Simulation summary

At the r²SCAN level, CoNiScSn (F-43m, No. 216) shows a bulk modulus of 133 GPa.

At the r2SCAN+rVV10 level, 1T-NiTe2 shows a bulk modulus of 55 GPa. Experiment gives it a bulk modulus of 53.3 GPa (synchrotron powder XRD at room temperature).

At the r2SCAN+rVV10 level, Br3InSn (R3c, No. 161) shows a bulk modulus of 11 GPa.

At the r²SCAN level, GeOPr (R-3m, No. 166) shows a bulk modulus of 91 GPa.

According to GGA-PBEsol, Hf3N4W (Cmmm, No. 65) has a bulk modulus of 306 GPa.

According to r²SCAN, As4CuPdSr2 (Amm2, No. 38) has a bulk modulus of 73 GPa.

At the r²SCAN level, BaCl2Hg2O2 (P4/mbm, No. 127) shows a bulk modulus of 49 GPa.

According to r²SCAN, MgRhZr2 (P4mm, No. 99) has a bulk modulus of 97 GPa.

At the r²SCAN level, BaNb2F12 (P1) shows a bulk modulus of 19 GPa.

According to r²SCAN, Pd2Sc2Zn3 (C2/m, No. 12) has a bulk modulus of 109 GPa.

According to r²SCAN, B3In4P6Sb (R3m, No. 160) has a bulk modulus of 81 GPa.

According to MACE-MPA-0 (machine-learned potential), TaRu3AlZn (I4/mmm) has a bulk modulus of 202 GPa.